Simulation summary

L12 PtFe₃ (Pm-3m), -3% (111) biaxial strain; SCAN; net magnetization 2.3 Bohr magnetons per atom; vs observed: unstrained Fe0.75Pt0.25 (Pm-3m): saturation moment per atom 2.15 μB
monoclinic HfNiY₃N₅ (Cm); DFT (r2SCAN); net magnetization 0.0 Bohr magnetons per atom
rhombohedral FeMn₃Hf₂ (R-3m); DFT (r2SCAN); net magnetization 0.0 Bohr magnetons per atom
rhombohedral Lu₃Ca₂N₄ (R-3m); DFT (r2SCAN); net magnetization 0.0 Bohr magnetons per atom
Ni7Si (Fm-3m), +2.4% uniaxial strain along [111]; SOGGA; net magnetization 0.3 Bohr magnetons per atom
ZrCuSiAs-type ZnLaAsO; r2SCANh; net magnetization 0.0 Bohr magnetons per atom
BaGd2NiO5 (Immm); DFT (r2SCAN); net magnetization 1.8 Bohr magnetons per atom
orthorhombic CuNaO₂ (Cmcm); r2SCAN+U+rVV10; net magnetization 0.0 Bohr magnetons per atom
monoclinic AlMo₂B₃O₉ (C2/c); r2SCAN+U; net magnetization 0.0 Bohr magnetons per atom
orthorhombic Ni₄WTa₃B₄ (Pmn2₁); DFT (r2SCAN); net magnetization 0.0 Bohr magnetons per atom
NF3 (R3m); HSE06+D3; net magnetization 0.0 Bohr magnetons per atom
orthorhombic AlCaSr₂Si₂ (Ibam); DFT (r2SCAN); net magnetization 0.1 Bohr magnetons per atom
orthorhombic MoSrO₃ (Ibam); r2SCAN+U; net magnetization 0.0 Bohr magnetons per atom
Ta2CoAu (P4mm); DFT (r2SCAN); net magnetization 0.0 Bohr magnetons per atom
cubic Al₃Np (Pm-3m), uniaxially strained by +3% along [110]; DFT (r2SCAN) (remark: not the ground state); net magnetization 1.0 Bohr magnetons per atom
C36 TaCo2 (P63/mmc); DFT (r2SCAN); net magnetization 1.1 Bohr magnetons per atom